Computed values

[r2SCAN meta-GGA] tetragonal In2AlN2P in I-4m2, no. 119 (remark: doubtful): mean density of states in a window of roughly ±0.2 eV centred on EF = 0.022 states/eV per atom
[SCAN] zinc blende InP, -1.5% axial strain in the [001] direction: theoretical lowest direct band-gap energy E_dir = 0.956 eV [lab value: unstrained InP (sphalerite, F-43m): band gap 1.35 eV (at Γ)]
[r²SCAN+U] triclinic GaCoF7 in P-1, no. 2: formation energy = -2.15 eV atom⁻¹
[r2SCAN meta-GGA] LiCa2Ir2 in C2/c: crystal density = 7.66 g/cm3, cohesive energy per atom = 4.33 eV atom⁻¹, density of states at the Fermi level = 0.432 per eV per atom
[GFN1-xTB (tight binding)] 2H-SiC in P63mc, no. 186, (10-10) in-plane biaxial strain of -1.5%: energy relative to the unstrained structure = 7.508 meV atom⁻¹, mean in-plane normal stress in the tension-positive convention = -7.188 GPa
[HSE06 hybrid DFT] tetragonal VNaN2 in I-42d, no. 122: theoretical bandgap = 2.43 eV
[DFT (PBEsol)] LaSi in Cmcm: ρph(300 K) along the most conductive axis = 29.67 micro-ohm cm, maximum-to-minimum directional resistivity ratio = 1.77, phonon-limited electrical resistivity at 77 K from the Ziman formula = 6.79 micro-ohm cm, relative temperature coefficient of the electron-phonon resistivity, d(ln ρ)/dT, at 300 K = 0.36 % per K, electron momentum relaxation time at 300 K (Drude model) = 10.3 fs, ħω_p (PBEsol) = 3.44 eV
[r2SCAN meta-GGA] RbAl2F6 in R-3m: theoretical bandgap = 4.04 eV
[r²SCAN+rVV10] monoclinic Hg3Cl2 in C2/m, no. 12: crystal density = 8.46 g/cm3, decomposition energy (negative if stable) = 20 meV atom⁻¹, cohesive energy per atom = 1.54 eV atom⁻¹
[PET-OMat-S (machine-learned potential)] cubic Rh3Pd in Pm-3m, no. 221: GH = 103.6 GPa, Hill-averaged Young's modulus = 268.6 GPa, single-crystal elastic constant C11 = 316.2 GPa, single-crystal elastic constant C12 = 172.3 GPa, single-crystal elastic constant C44 = 132.2 GPa, Poisson's ratio (Voigt–Reuss–Hill average) = 0.297
[DFT (PBEsol)] L12-ordered CuAu3: cell volume per atom = 15.7 Å3/atom [lab value: volume 15.58 Å³/atom (diffraction)]
[r²SCAN, of the electrons alone] AgAuH2S2 in P2/c: Δn = 0.205, real part of the refractive index = 2.220
[rev-vdW-DF2] FePTe3 in R-3, sheet, 1 layer: cleaving energy = 0.47 J m-2
[r2SCAN meta-GGA] triclinic Zn7CoFe2O10 in P1, no. 1: highest spin moment of any atom = 3.730 μB
[r²SCAN+rVV10] monoclinic ReVO6 in Pc, no. 7: cell volume per atom = 11.8 Å3/atom
[vdW-DF3-opt2] tetragonal LaO in P4/nmm, no. 129: crystal density = 4.94 g/cm3, decomposition energy (negative if stable) = 121 meV atom⁻¹, density of states at the Fermi level = 0.80 per eV per atom
[r²SCAN+rVV10] trigonal AgSmSe2 in P3m1, no. 156: average electron effective mass = 0.86 m_0
[DFT (PBEsol)] cubic K4IF3 in Pm-3m, no. 221 (remark: doubtful: the cell and its end members may not have kept one structure): ΔE_mix vs. Fm-3m KI and Fm-3m KF = 282.8 meV atom⁻¹
[optB88-vdW] monoclinic SnTiS2Se2 in Pm, no. 6, isolated sheet, number of layers: 1 (remark: doubtful: it includes the strain energy of another functional's geometry): cleaving energy = 0.32 J m-2
[RPBE] wurtzite ZnO in P63mc, no. 186: cell volume per atom = 12.7 Å3/atom [lab value: volume 11.90 Å³/atom (298 K, diffraction)]
[r2SCAN meta-GGA] YIr2Si2 in P4/nmm: formation energy = -1.15 eV atom⁻¹
[r2SCAN meta-GGA] cubic Ag3MgY4 in Im-3m, no. 229: formation energy = -0.25 eV atom⁻¹
[r²SCAN+U] orthorhombic CrPtO4 in Cmmm, no. 65: maximum magnetic moment on an individual atom = 2.12 μB, saturation magnetic polarisation Js = 0.38 T, absolute value of the spin polarization at EF = 93 %, E(lowest non-FM order) − E(FM) = 22 meV per magnetic atom
[r2SCAN meta-GGA] monoclinic NaSbP2Se6 in P21, no. 4: static dielectric constant ε0 = 15.6